Simulation summary

cubic Tl2SBr6 (Fm-3m, no. 225) / DFT-HSE06 / atomic volume 31.4 Å^3/atom
CaCl2-type SnO2 (Pnnm, no. 58) / DFT-PBEsol / atomic volume 12.2 Å^3/atom; vs measured: SnO2 (P42/mnm): volume = 11.97 Å³/atom (diffraction)
orthorhombic LuScTe2BrCl (Pmm2, no. 25) / PET-OMAD-S+D3(BJ) (machine-learned potential) / atomic volume 28.3 Å^3/atom
monoclinic Sn2VO5 (Cc, no. 9) / r2SCAN+U+rVV10 / atomic volume 11.7 Å^3/atom
tetragonal Gd2SnH2 (I4/mmm, no. 139) / DFT-r2SCAN / atomic volume 17.7 Å^3/atom
tetragonal CoAuZn5 (P4/mmm, no. 123) / DFT-r2SCAN / atomic volume 14.7 Å^3/atom
rhombohedral RbTl(BF4)2 (R-3m, no. 166) / DFT-r2SCAN / atomic volume 15.6 Å^3/atom
monoclinic Ni3AgPb2Bi (Cm, no. 8) / MACE-MPA-0 (machine-learned potential) / atomic volume 19.6 Å^3/atom
Ba2AgAl4Si3 (P-4m2) / DFT-r2SCAN / atomic volume 22.1 Å^3/atom
rhombohedral LiH3N3C3O3Cl (R3m, no. 160) / DFT-PBEsol / atomic volume 11.9 Å^3/atom; vs measured: volume = 11.57 Å³/atom (298 K, diffraction)
Au3AgCu2 (P4/mmm) / DFT-r2SCAN / atomic volume 15.5 Å^3/atom
monoclinic ZrSn2S5Se (Cm, no. 8) / HSE06+D3 / atomic volume 24.1 Å^3/atom
tetragonal HfPt2Cu (P4/mmm, no. 123) / GAM / atomic volume 16.0 Å^3/atom
tetragonal BeCdO2 (I-42d, no. 122), at 12 GPa / DFT-r2SCAN / atomic volume 9.6 Å^3/atom
MoN2 (P63/mmc), at 5 GPa / PET-OMat-S+D3(BJ) (machine-learned potential) / atomic volume 9.3 Å^3/atom
orthorhombic BaSi6N8O (Imm2, no. 44), at 6 GPa / DFT-r2SCAN / atomic volume 11.6 Å^3/atom
monoclinic In4AsN2P (Cm, no. 8) / DFT-r2SCAN / atomic volume 20.7 Å^3/atom
monoclinic Rb3PbNb4(PO4)8 (Cm, no. 8) / DFT-HSE06 / atomic volume 16.1 Å^3/atom
tetragonal Cs2Ba2PAs (P4mm, no. 99) / DFT (LDA) / atomic volume 40.0 Å^3/atom
orthorhombic Y8Rh3Pt2 (Cmmm, no. 65) / DFT-r2SCAN / atomic volume 24.7 Å^3/atom
rhombohedral NaLi2CeBr6 (R3, no. 146) / r2SCAN+U / atomic volume 28.7 Å^3/atom
orthorhombic MgGa2GeN4 (Cmc2_1, no. 36) / DFT-r2SCAN / atomic volume 11.6 Å^3/atom
cubic NaKInGaF6 (F-43m, no. 216) / DFT-r2SCAN / atomic volume 14.3 Å^3/atom
rhombohedral Ga7N2As3Sb2 (R3m, no. 160), at 1 GPa / PET-OMAD-S (machine-learned potential) / atomic volume 20.5 Å^3/atom
trigonal CaThI6 (P-31c, no. 163) / r2SCAN+rVV10 / atomic volume 44.7 Å^3/atom
tetragonal CoTaNbO6 (P4_2nm, no. 102) / r2SCAN+U / atomic volume 11.5 Å^3/atom
tetragonal YFeRuB2 (I-4m2, no. 119) / DFT-r2SCAN / atomic volume 13.0 Å^3/atom
Zn2RhV3O8 (R-3m) / DFT-r2SCAN / atomic volume 10.7 Å^3/atom
orthorhombic MnFeCrO4 (Imma, no. 74) / r2SCAN+U / atomic volume 10.9 Å^3/atom
K3Ta3O6(BO3)2 (P-62m) / DFT-r2SCAN / atomic volume 13.1 Å^3/atom; vs measured: volume = 13.02 Å³/atom (diffraction)
tetragonal LaPt3Ge (P4mm, no. 99) / HISS / atomic volume 19.1 Å^3/atom
monoclinic Ir2Ga5 (C2/c, no. 15), -3% uniaxial strain along [010] / PET-MAD-S 1.6 (machine-learned potential) / atomic volume 16.1 Å^3/atom